DFT results

r2SCAN+rVV10 run on tetragonal Cs2Ba17Ti2O20 in P4mm, #99 finished: magnetic moment = 0.00 μB/atom
r2SCAN+rVV10 run on C6H8CdN10O4 in C2/c finished: volume = 10.2 Å³/atom [expt.: volume 10.58 Å³/atom (193 K, diffraction)]